Laboratory data

Experiment gives TmMo6S8 (rhombohedral, R-3, 45 atoms per cell, hexagonal axes) a cell volume of 803.2 Å³.

Experiment gives Cs2MnF6 (Fm-3m, Z = 4, powder, Debye-Scherrer X-ray diffraction) a cell volume of 709.7 Å³.

Experiment gives Cd3Al2Ge3O12 (garnet, Ia-3d, Z = 8, X-ray diffraction) a cell volume of 1763 Å³.

Experiment gives LiYbS2 (R-3m, hexagonal axes, 12 atoms per cell) a cell volume of 237 Å³.

Experiment gives LiOH (tetragonal, P4/nmm, 6 atoms per cell, single crystal, single-crystal neutron diffraction) a cell volume of 54.59 Å³.

Experiment gives B6H9C2 (C2/c, 136 atoms per cell, 296 K, diffraction) a cell volume of 1241 Å³.

Experiments find that AgFeS2 (lenaite, tetragonal, I-42d, 16 atoms per cell) has a cell volume of 328.9 Å³.

Experiments find that PbO (P4/nmm, Z = 2, diffraction) has a cell volume of 79.17 Å³.

Experiments find that AlB2 (P6/mmm, 3 atoms per cell) has a cell volume of 25.44 Å³.

Experiments find that C14H12CuN2O8S2 (P-1, Z = 1, 100 K, diffraction) has a cell volume of 391 Å³.

Experiment gives DyNiSn (Pnma, 12 atoms per cell, X-ray powder diffraction) a cell volume of 241.7 Å³.

Experiment gives KNi2Se2 (tetragonal ThCr2Si2-type, I4/mmm, 10 atoms per cell, powder, diffraction) a cell volume of 205.1 Å³.

Experiments find that AgGaSe2 (chalcopyrite, I-42d, Z = 4, 751 K, X-ray powder diffraction) has a cell volume of 394.2 Å³.

Experiments find that Na2CuH4O4 (Pna21, 44 atoms per cell, diffraction) has a cell volume of 408.3 Å³.

Experiment gives LiMn2O4 (Fd-3m, Z = 8, diffraction) a cell volume of 558.7 Å³.

Experiment gives Co2Si (Pnma, Z = 4, diffraction) a cell volume of 130.7 Å³.

Experiments find that PuS (Fm-3m, 8 atoms per cell) has a cell volume of 169.7 Å³.

Experiments find that Zn2Mo3O8 (P63mc, Z = 2, 293 K, diffraction) has a cell volume of 286.8 Å³.

Experiments find that SrLi2SnS4 (I-42m, Z = 2, 296 K, diffraction) has a cell volume of 351.1 Å³.

Experiment gives CuP2 (P21/c, 12 atoms per cell, diffraction) a cell volume of 193.6 Å³.

Experiments find that H15C6SN2Cl (P-1, 50 atoms per cell, 292 K, diffraction) has a cell volume of 486.3 Å³.

Experiment gives C9H7Cl2NO (P-1, Z = 2, 183 K, diffraction) a cell volume of 444.5 Å³.

Experiment gives VInO4 (Cmcm, 24 atoms per cell, diffraction) a cell volume of 324.6 Å³.

Experiments find that EuBPt4 (P6/mmm, Z = 2, 293 K, diffraction) has a cell volume of 203.3 Å³.